r2SCAN gives Ga<sub>2</sub>GeO<sub>5</sub> (Cmcm) a formation energy of -1.93 eV per atom.

r²SCAN+rVV10 predicts that CaY<sub>2</sub>Te<sub>3</sub> (P-3m1) has a formation energy of -1.67 eV per atom.

r²SCAN+U gives CeYAc<sub>2</sub>O<sub>6</sub> (P2<sub>1</sub>/c) a formation energy of -3.76 eV per atom.

r²SCAN+rVV10 predicts that C9H6O2 (P-1) has a formation energy of -0.12 eV per atom.

HSE06 predicts that Al<sub>3</sub>P<sub>3</sub>N<sub>8</sub> (P4<sub>3</sub>32) has a formation energy of -0.74 eV per atom.

HSE06 predicts that orthorhombic zinc tantalate has a formation energy of -2.65 eV per atom.

r²SCAN+rVV10 gives Li2IrSi3 (P63/mmc) a formation energy of -0.50 eV per atom.

r2SCAN predicts that LaRhC<sub>2</sub> (P4<sub>1</sub>) has a formation energy of -0.45 eV per atom.

r²SCAN+rVV10 predicts that Cs<sub>3</sub>Ga<sub>2</sub>As<sub>3</sub> (P2<sub>1</sub>/m) has a formation energy of -0.62 eV per atom.

r²SCAN+SOC predicts that ordered Ta<sub>0.2</sub>Nb<sub>0.8</sub>N (Amm2) has a formation energy of -1.34 eV per atom.

r2SCAN predicts that Ca4CoNi2C5 (C2/m) has a formation energy of -0.23 eV per atom.

r2SCAN predicts that Sc<sub>2</sub>Ni<sub>12</sub>P<sub>7</sub> (P-6) has a formation energy of -0.80 eV per atom.

r2SCAN gives YbCN<sub>2</sub> (Pnma) a formation energy of -0.96 eV per atom.

PBEsol predicts that Rb<sub>4</sub>SSe<sub>4</sub>Te (No. 8) has a formation energy of -0.79 eV per atom.

r2SCAN predicts that Cu<sub>3</sub>GaAl<sub>10</sub>O<sub>18</sub> (P1) has a formation energy of -2.79 eV per atom.

HSE06 predicts that YBiO4 (C2/c) has a formation energy of -2.02 eV per atom.

AM05 predicts that mercury telluride (HgTe) (F-43m) has a formation energy of -0.18 eV per atom. In the lab, it shows a formation enthalpy of -7.6 kcal/mol, or -0.165 eV/atom (298 K).

r2SCAN gives Ca4TeSF4 (Cmmm) a formation energy of -3.34 eV per atom.

MACE-MPA-0 (machine-learned potential) predicts that NbCu<sub>2</sub> (I4/mmm) has a formation energy of 0.03 eV per atom.

r²SCAN+U+rVV10 gives Tl<sub>2</sub>AgVCl<sub>6</sub> (C2/m) a formation energy of -1.19 eV per atom.

r2SCAN gives δ-titanium hydride (Fm-3m) a formation energy of -0.54 eV per atom. In experiments on it, the formation enthalpy is -130.3 kJ/mol (reaction calorimetry with H2 gas at 323 K).

r²SCAN+rVV10 gives a random alloy of Cu0.5Ag0.5InTe2 (I-42d) a formation energy of -0.33 eV per atom.

PBEsol gives K<sub>2</sub>RbErI<sub>6</sub> (R3) a formation energy of -1.59 eV per atom.

r²SCAN+rVV10 predicts that Tl<sub>5</sub>GaCl<sub>6</sub> (C2/m) has a formation energy of -1.09 eV per atom.